Simulation summary

* 36H-SiC in No. 156: r2SCAN+D4 computed band gap 2.20 eV [experimental value: SiC (6H, P63mc): band gap 3.03 eV (0 K, indirect)]
* Y4MgTe5 in No. 87: r2SCAN+rVV10 computed band gap 0.00 eV
* rock-salt CaO in Fm-3m: HSE06 computed band gap 5.31 eV [experimental value: band gap 7.0 eV]
* CaGeWO6 in No. 163: r2SCAN computed band gap 3.10 eV
* Zn3Al2S6 in R3: r2SCAN computed band gap 3.16 eV
* SrMg2BiSb in No. 156: HSE06 computed band gap 1.38 eV
* ordered Sr0.5Ca0.5F2 in No. 123, superlattice with 1/1 periodicity: DD-PBE0 computed band gap 12.19 eV
* Ba2AlPuS5 in Cmc21: HSE06 computed band gap 1.91 eV
* half-Heusler TiPdSn: DD-r2SCANH with spin-orbit coupling computed band gap 0.71 eV
* Cs4AuCuAs2 in No. 12, under 8 GPa pressure: DD-r2SCANH computed band gap 1.30 eV
* ZrTaSnS6 in No. 156: SOGGA computed band gap 0.00 eV
* 3R-WS2, applied [1-100]–[11-20] shear of +1.5%: DD-r2SCANH computed band gap 1.55 eV [experimental value: unstrained WS2 (3R, R3m): optical gap 2.07 eV]